Calculated properties

r²SCAN run on F22O4Te5 (I41/a, #88) finished: volume = 15.2 Å³/atom; vs lab value: volume = 15.81 Å³/atom (diffraction)
GGA-PBEsol run on AlIn2PSb2 (F222, #22) finished: lattice constant a = 3.111 Å, lattice constant b = 7.680 Å, lattice constant c = 23.37 Å, density = 6.317 g/cm³, mean distance to the nearest neighbour = 2.741 Å
r²SCAN run on O6PdScSr2 (P21/c, #14) finished: mean phonon frequency = 307 cm-1, Debye temperature of the mean phonon frequency = 589 K, widest phonon gap = 142 cm-1, zero point energy = 57.1 meV/atom, isochoric specific heat at 298 K = 0.480 J/(g K)
DD-RSH-CAM with spin-orbit coupling run on Ba2InTe5Y (Cmc21, #36), lattice parameters and atomic positions from r2SCAN+rVV10 finished: calculated band gap = 1.41 eV; vs lab value: band gap = 1.36 eV (powder, diffuse reflectance)
r²SCAN run on BaCaGa2 (Cmcm) finished: colour CIELAB (L*) = 77, colour CIELAB (a*) = -2, colour CIELAB (b*) = 5, colour CIELAB (C*) = 5
HSE run on Ge2HfO6Ti(11-20) slab (R3m, #160), thickness t = 8.4 Å finished: surface energy = 0.57 J/m2
HSE12s run on Au6Bi2Ge (P-3, #147), manganese on the bismuth site, substitution level 1/6 finished: density of states within about 0.4 eV of the Fermi level = 0.289 states/eV per atom, spin polarisation near the Fermi level = -0.22 %, net spin moment of the cell = 4.729 μB, largest spin moment on one atom = 4.744 μB
r²SCAN run on LaPd6Sn (P4/mmm, #123) finished: shear modulus = 47.3 GPa, Young's modulus = 127 GPa, Poisson ratio = 0.34, density = 10.7 g/cm³, hydrostatic bulk modulus = 136 GPa, universal anisotropy index = 0.20
r²SCAN run on BiIn4Sn (Pmmn, #59) finished: nearest neighbours (In–Sn) = 3.12 Å, nearest neighbours (In–In) = 3.13 Å, nearest neighbours (Sn–Bi) = 3.13 Å
GGA-PBEsol run on SeTa3 (Pm-3n, #223) finished: density of states within about 0.2 eV of the Fermi level = 0.514 states/eV per atom
PBEsol+DMFT at 600 K with a U on the anions, paramagnetic, from the conductivity under 0.5 eV run on FeN2Pr (Cmcm, #63), double counting: following, bands: pbesol, kelvin: 600, wavelength: 633 (remark: as a metal, which may be false) finished: plasma energy of the conductivity under 0.5 eV by DMFT = 1.40 eV
r2SCAN+rVV10 with HSE06 band edges run on AgGa2AsSe2 (I-4m2), interstitial H, in the growth that favours it most (remark: further charges may be stable) finished: formation energy with Fermi level at valence band top (charge +1) = 1.03 eV, formation energy with Fermi level at valence band top (charge -1) = 2.79 eV
r²SCAN run on Mg4NiPd3 (R-3m, #166) finished: unscreened plasma energy of free electrons = 6.77 eV, lowest plasmon = 14.54 eV, plasmonic quality −ε1/ε2 at 633 nm = 0.94, sunlight absorbed by an opaque piece = 27 %, daylight through a 10 nm film = 38 %, width of hyperbolic range = 0.00 eV
r²SCAN run on Ir3Si2 (P-3m1, #164) finished: shear modulus = 113 GPa, Young's modulus = 298 GPa
r²SCAN run on Mo4Na6O18U (P-1, #2) finished: r2SCAN gap without the coupling = 2.67 eV
r²SCAN run on NaO3Ru (R-3, #148) finished: distance to the next valence band of its spin = 0.04 eV
LDA+U run on lanthanum copper oxytelluride (P4/nmm, #129) finished: calculated band gap = 1.26 eV; vs lab value: band gap = 2.3 eV (ZrCuSiAs type, direct)
vdW-DF run on MoIr, (110) film, about 10 Å thick ({100} on the underlying cubic axes), with Rh for the outermost Ir finished: work function = 4.13 eV
r2SCAN+rVV10 run on Ba2CuIrN (P4/mmm, #123) finished: interband ε2 (3 eV) = 9.1, interband ε2 (5 eV) = 3.8
r²SCAN run on Gd5O12Y3(011) slab (I212121, #24), O-terminated, with GdO beneath, from the bulk band edges finished: surface ionization energy = 5.03 eV
r²SCAN run on KV5S8 (Cm), at 600 K finished: frequency below which heat is carried in 100 nm grains (50%) = 67 cm-1, frequency below which heat is carried in 100 nm grains (90%) = 173 cm-1
r2SCAN with HSE06 band edges run on monoclinic barium magnesium disilicate, aluminum on the silicon site (remark: further charges may be stable) finished: zero phonon line (electron capture at charge 0) = 4.39 eV, relaxation energy (electron capture at charge 0) = 1.25 eV, mean phonon energy (electron capture at charge 0) = 57 meV, lower bound on the Huang Rhys factor (electron capture at charge 0) = 21.9, classical barrier to nonradiative capture (electron capture at charge 0) = 1.96 eV, emission peak if radiative (electron capture at charge 0) = 3.14 eV
r²SCAN run on Ba2NiSi3 (Fmmm, #69) finished: resistivity times mean free path along worst axis = 64.5 ×10⁻¹⁶ Ω m²
r²SCAN run on CGe2ScY3 (Immm, #71) finished: bulk modulus = 86 GPa